Task: estimate the r2SCAN result for Ba2In2Si3O10S [Pca21].
Answer: mean Bader atomic volume of barium 24.8 Å^3, mean Bader atomic volume of indium 12.6 Å^3, mean Bader atomic volume of silicon 2.8 Å^3, mean Bader atomic volume of oxygen 16.1 Å^3 and mean Bader atomic volume of sulfur 26.3 Å^3

Task: estimate the r2SCAN with HSE06 band edges result for antimony-site carbon (C(Sb)) in half-Heusler titanium cobalt antimonide.
Answer: ZPL (e⁻ capture at q = 0) 0.92 eV, Franck–Condon shift for electron capture at charge 0 0.36 eV, ⟨ħω⟩ (e⁻ capture, initial q = 0) 23 meV, lower bound on the Huang–Rhys factor S for electron capture in charge state 0 15.6, classical CC-diagram barrier to nonradiative electron trapping by a defect of charge 0 0.21 eV and emission peak energy for radiative electron capture in charge state 0 0.56 eV

Q: What does r2SCAN+rVV10 give for RbCu3Se2 [P-3m1] (at 300 K)?
A: The phonon frequency at 50% of cumulative κ_lat (grain size 100 nm) is 35 cm-1 and the phonon frequency at 90% of cumulative κ_lat (grain size 100 nm) is 86 cm-1.

Q: What does r2SCAN give for Mg2RuO4 [P4122]?
A: The ratio of bulk modulus to shear modulus is 2.43, the compressional wave velocity is 7.35 km s⁻¹, the shear-wave speed c_s is 3.79 km s⁻¹, the average elastic wave velocity v_m is 4.24 km s⁻¹, the Θ_D is 571 K and the minimum lattice thermal conductivity is 1.7 W m⁻¹ K⁻¹.

In the lab, Zn3V2O8 (Cmce) shows a density of 5000 kg/m³.
Task: estimate the r2SCAN result for zinc orthovanadate [P21/c].
Answer: mass density 4.08 g/cm³, formation energy with respect to competing phases 18 meV per atom and cohesion energy 4.94 eV atom⁻¹

As measured, unstrained Ba3In2O6 (tetragonal, I4/mmm) has a band gap of 2.8 eV (powder).
Q: What does HSE06 give for Ba3In2O6 [I4/mmm] (+0.75% uniaxial strain along [100])?
A: The calculated band gap E_g is 2.1 eV.

Task: estimate the r2SCAN + spin-orbit coupling result for valence-band holes in Cu2HgSnSe2S2 [Fmm2] (remark: The undoped crystal's own electrons and holes change the coefficient by 10 μV/K or more up to 10¹⁹ per cm³ at 300 K, up to 10²⁰ at 600 K and up to 10²⁰ at 900 K, and the second set's often at heavier doping and lower temperature too. Those values, of which some even have their sign reversed, hang on the gap, and on giving electrons and holes the same relaxation time. r2SCAN usually makes a gap too narrow. HSE06 gives these bands a gap of 0.54 eV).
Answer: peak thermoelectric power factor per relaxation time at 300 K 13 ×10¹⁰ W/(m K² s), peak thermoelectric power factor per relaxation time at 600 K 38 ×10¹⁰ W/(m K² s) and peak thermoelectric power factor per relaxation time at 900 K 61 ×10¹⁰ W/(m K² s)

Task: estimate the r2SCAN result for LaAgGa3 [I-4m2].
Answer: average volume per atom 20 Å³ per atom